Experimental results

formula, source, unit cell volume [Å³]
"CeO2 (fluorite, Fm-3m, Z = 4, calcined powder before redox cycling, XRD)", measured, 158.5
"ZrS2 (1T trigonal, P-3m1, Z = 1, powder X-ray diffraction refinement)", measured, 67.7
"Rb3NiO2 (P41212, Z = 4, 303 K, powder X-ray diffraction)", measured, 578.5
"La3In4Ge (I4/mcm, 32 atoms per cell, single crystal, single-crystal X-ray diffraction)", measured, 863.3
"Lu2CCl2 (P-3m1, 5 atoms per cell)", measured, 101.9
"TiNiSn (AgAsMg type, F-43m, Z = 4, powder)", measured, 209.7
"YCo3 (PuNi3 type, R-3m, hexagonal axes, Z = 9)", measured, 526.5
"NbCo2Sn (Fm-3m, 16 atoms per cell, diffraction)", measured, 232.9
"VSe2 (1T trigonal, P-3m1, 3 atoms per cell, powder X-ray diffraction)", measured, 59.54
"CdC4O6N4H4 (P21/c, Z = 4, 150 K, diffraction)", measured, 842.7
"Mn6P4H2O17 (Cc, 116 atoms per cell, diffraction)", measured, 1322
"BaGaGeH (P3m1, 4 atoms per cell, diffraction)", measured, 84.43
"Cd2C6N5H4Cl3 (P212121, 80 atoms per cell, 150 K, diffraction)", measured, 1093
"SiO2 (high cristobalite, P213, 24 atoms per cell, 1573 K)", measured, 365.1
"CaAl12O19 (magnetoplumbite type, P63/mmc, Z = 2)", measured, 586
"Er4Ni13C4 (Cmmm, Z = 2, diffraction)", measured, 540
"AuSbYb (GaGeLi type, P63mc, 6 atoms per cell)", measured, 144.5
"LiAg2Ge (Fm-3m, 16 atoms per cell, diffraction)", measured, 253.2
"PbBi2Te2S2 (R-3m, hexagonal axes, Z = 3)", measured, 617.2
"Ag (fcc, Fm-3m, 4 atoms per cell)", measured, 68.18
"CdBiSe2Br (Pnma, 20 atoms per cell, 293 K, diffraction)", measured, 542.7
"BaIF (P4/nmm, Z = 2, diffraction)", measured, 172.5
"BaMnSnS4 (Fdd2, Z = 32, diffraction)", measured, 6037
"InCl (cubic, P213, Z = 32)", measured, 1893